r2SCAN+rVV10 run on sulvanite copper niobium selenide (P-43m) finished: volume = 22.1 Å³/atom
DFT-LDA run on tetragonal barium molybdate finished: volume = 15.7 Å³/atom; vs experiment: volume = 16.67 Å³/atom (298 K, diffraction)
r2SCAN meta-GGA run on delta-tantalum nitride finished: volume = 10.6 Å³/atom; vs experiment: TaN (P6/mmm): volume = 11.31 Å³/atom (diffraction)
GGA-PBEsol run on α-boron (R-3m), at 7.5 GPa finished: volume = 6.9 Å³/atom; vs experiment: B (R-3m) at ambient pressure: volume = 7.32 Å³/atom (diffraction)
GFN1-xTB (tight binding) run on CaF2-type cobalt disilicide, at 10 GPa finished: volume = 13.0 Å³/atom; vs experiment: CoSi2 (Fm-3m) at ambient pressure: volume = 12.87 Å³/atom (diffraction)
PET-OMat-S (machine-learned potential) run on B3 beryllium telluride finished: volume = 22.8 Å³/atom
r2SCAN meta-GGA run on NaBF4 (P212121) finished: volume = 11.5 Å³/atom; vs experiment: NaBF4 (Cmcm): volume = 12.11 Å³/atom (diffraction)
PET-OMAD-S (machine-learned potential) run on InTi2C (P6_3/mmc) finished: volume = 14.7 Å³/atom
r2SCAN meta-GGA run on Y2Tl (P63/mmc) finished: volume = 28.3 Å³/atom
r2SCAN meta-GGA run on Al3WB8 (P6/mmm) finished: volume = 8.5 Å³/atom
r2SCAN+rVV10 run on CdPb3Te4 (Pm-3m) finished: volume = 32.5 Å³/atom
r2SCAN+rVV10 run on NbLaF7 (Pmmn) finished: volume = 13.7 Å³/atom
r2SCAN meta-GGA run on PtBaP (P-6m2) finished: volume = 24.2 Å³/atom
HSEsol run on SnAg4CaTe4 (P2/m) finished: volume = 26.6 Å³/atom
GGA-PBEsol run on zinc blende boron nitride, +1% biaxial strain in the (111) plane finished: volume = 6.0 Å³/atom; vs experiment: unstrained BN (F-43m): volume = 5.91 Å³/atom (diffraction)
GGA-PBEsol run on silver indium selenide (P4/nmm) finished: volume = 21.9 Å³/atom; vs experiment: AgInSe2 (I-42d): volume = 27.27 Å³/atom (diffraction)
GGA-PBEsol run on rock salt hafnium nitride (Fm-3m), -1.2% biaxial strain in the (110) plane finished: volume = 11.2 Å³/atom; vs experiment: unstrained HfN (Fm-3m): volume = 11.53 Å³/atom (diffraction)
r2SCAN meta-GGA run on Pb5Mg (P4/mcc) finished: volume = 30.1 Å³/atom
r2SCAN+rVV10 run on hydrogen chloride (P6_3/mcm) finished: volume = 19.0 Å³/atom; vs experiment: HCl (Cmc21): volume = 19.77 Å³/atom (diffraction)
r2SCAN meta-GGA run on FeSiO4H (Pm) finished: volume = 8.1 Å³/atom
r2SCAN+D4 run on Hg3MoO6 (R3m) finished: volume = 16.1 Å³/atom
r2SCAN meta-GGA run on Rb2KIrO6 (C2/m), no spin finished: volume = 17.3 Å³/atom
r2SCAN meta-GGA run on AlLi2RbF6 (R-3c) finished: volume = 13.8 Å³/atom
r2SCAN meta-GGA run on AuCsS2 (P2/c) finished: volume = 33.5 Å³/atom